- Hg2Sr (Imma): r²SCAN shear modulus μ 13.6 GPa, Young modulus 35.6 GPa, Poisson ratio 0.31, theoretical density 9.48 g/cc, bulk modulus of elasticity 28.2 GPa, universal anisotropy 0.69
- Cm2MoO6 (P2/c): r2SCAN+U shear modulus μ 59 GPa, Young modulus 154 GPa
- Sc4SbTe4 (C2/m): r2SCAN+rVV10 shear modulus μ 35 GPa, Young modulus 86 GPa
- defect chalcopyrite Al2CdS4 (I-4): r²SCAN shear modulus μ 23.3 GPa, Young modulus 59.3 GPa, Poisson ratio 0.27, theoretical density 3.07 g/cc, bulk modulus of elasticity 43.9 GPa, universal anisotropy 1.2 [experimental value: density = 3.06 g/cm³ (thiogallate), bulk modulus = 44.6 GPa (defect chalcopyrite, second-order Birch-Murnaghan fit, high-pressure X-ray diffraction)]
- Ba3YFe2O9 (P3m1): r2SCAN+U shear modulus μ 59.4 GPa, Young modulus 153 GPa, Poisson ratio 0.29, theoretical density 5.96 g/cc, bulk modulus of elasticity 119 GPa, universal anisotropy 0.18
- Mg3Te2Se (Cc): r2SCAN+rVV10 shear modulus μ 14 GPa, Young modulus 39 GPa
- GaNiMn2N (P4/mmm): r²SCAN shear modulus μ 64.0 GPa, Young modulus 167 GPa, Poisson ratio 0.31, theoretical density 7.17 g/cc, bulk modulus of elasticity 145 GPa, universal anisotropy 0.48
- LaIrF7 (P21/c): r²SCAN shear modulus μ 21.7 GPa, Young modulus 54.7 GPa, Poisson ratio 0.26, theoretical density 5.37 g/cc, bulk modulus of elasticity 34.2 GPa, universal anisotropy 4.5
- WNbTa2 (P4/mmm): r²SCAN shear modulus μ 60.0 GPa, Young modulus 165 GPa, Poisson ratio 0.38, theoretical density 15.3 g/cc, bulk modulus of elasticity 222 GPa, universal anisotropy 0.14
- InScY2S6 (R3): r²SCAN shear modulus μ 26.6 GPa, Young modulus 71.7 GPa, Poisson ratio 0.35, theoretical density 3.75 g/cc, bulk modulus of elasticity 76.9 GPa, universal anisotropy 0.11
- SnCdSbP (Cc): r2SCAN+rVV10 shear modulus μ 24.9 GPa, Young modulus 64.8 GPa, Poisson ratio 0.30, theoretical density 5.42 g/cc, bulk modulus of elasticity 54.6 GPa, universal anisotropy 0.71
- Y6Pt13Al4 (Im-3m): r²SCAN shear modulus μ 62.8 GPa, Young modulus 166 GPa, Poisson ratio 0.32, theoretical density 12.4 g/cc, bulk modulus of elasticity 157 GPa, universal anisotropy 0.37
- Pd4CuInP (P4/mmm): r²SCAN shear modulus μ 46.3 GPa, Young modulus 127 GPa, Poisson ratio 0.37, theoretical density 9.91 g/cc, bulk modulus of elasticity 163 GPa, universal anisotropy 0.71
- Zr2Hf2LaSr2TlO12 (P1): r²SCAN shear modulus μ 82 GPa, Young modulus 212 GPa
- PbIn2Ti3Hf4B6N2 (P3m1): r²SCAN shear modulus μ 99 GPa, Young modulus 233 GPa
- Ni2HfSi2 (I4/mmm): r²SCAN shear modulus μ 86 GPa, Young modulus 224 GPa
- Sr5Ga2 (C2/c): r²SCAN shear modulus μ 9.6 GPa, Young modulus 24.7 GPa, Poisson ratio 0.29, theoretical density 3.38 g/cc, bulk modulus of elasticity 19.4 GPa, universal anisotropy 0.48
- CaAsP (Cc): r²SCAN shear modulus μ 33.7 GPa, Young modulus 81.0 GPa, Poisson ratio 0.20, theoretical density 3.53 g/cc, bulk modulus of elasticity 42.0 GPa, universal anisotropy 0.47
- Zn2In2Bi (P4/mbm): r²SCAN shear modulus μ 9.4 GPa, Young modulus 26.5 GPa, Poisson ratio 0.41, theoretical density 8.11 g/cc, bulk modulus of elasticity 48.3 GPa, universal anisotropy 1.9
- Ag3NSeO3 (R3c): r2SCAN+rVV10 shear modulus μ 11 GPa, Young modulus 31 GPa
- InZrHf2B (P4/mmm): r²SCAN shear modulus μ 91.6 GPa, Young modulus 222 GPa, Poisson ratio 0.21, theoretical density 9.73 g/cc, bulk modulus of elasticity 128 GPa, universal anisotropy 0.24
- La10Si8O3 (P6/mmm): r²SCAN shear modulus μ 50.5 GPa, Young modulus 126 GPa, Poisson ratio 0.25, theoretical density 5.65 g/cc, bulk modulus of elasticity 83.1 GPa, universal anisotropy 0.16
- Ti8Al3O16 (P-4m2): r²SCAN shear modulus μ 77 GPa, Young modulus 201 GPa
- CoFe4 (I4/mmm): r²SCAN shear modulus μ 93 GPa, Young modulus 240 GPa
- RhLaBN (P4/nmm): r²SCAN shear modulus μ 73.0 GPa, Young modulus 192 GPa, Poisson ratio 0.32, theoretical density 7.87 g/cc, bulk modulus of elasticity 173 GPa, universal anisotropy 0.36
- Ta6C2N (Pbcn): r²SCAN shear modulus μ 158 GPa, Young modulus 401 GPa
- WSrO4 (P2_1/c): r²SCAN shear modulus μ 23.3 GPa, Young modulus 61.1 GPa, Poisson ratio 0.31, theoretical density 5.92 g/cc, bulk modulus of elasticity 54.1 GPa, universal anisotropy 1.6 [experimental value: WSrO4 (scheelite, I41/a): density = 6.354 g/cm³, bulk modulus = 63 GPa (powder, ADXRD in diamond-anvil cell)]
- AlInSi2S6 (I4/mcm): r²SCAN shear modulus μ 11 GPa, Young modulus 27 GPa
- PtY2Si3 (Fmmm): r²SCAN shear modulus μ 74.3 GPa, Young modulus 184 GPa, Poisson ratio 0.24, theoretical density 6.49 g/cc, bulk modulus of elasticity 112 GPa, universal anisotropy 0.32
- Y5LaAs6 (C2/m): r2SCAN+rVV10 shear modulus μ 54.9 GPa, Young modulus 134 GPa, Poisson ratio 0.22, theoretical density 5.65 g/cc, bulk modulus of elasticity 81.1 GPa, universal anisotropy 0.57
- AlCuCsF6 (Pnma): r²SCAN shear modulus μ 15.1 GPa, Young modulus 41.2 GPa, Poisson ratio 0.37, theoretical density 4.41 g/cc, bulk modulus of elasticity 49.9 GPa, universal anisotropy 14
- NbZr2Ge6 (C222): r²SCAN shear modulus μ 101 GPa, Young modulus 241 GPa, Poisson ratio 0.19, theoretical density 7.54 g/cc, bulk modulus of elasticity 130 GPa, universal anisotropy 0.13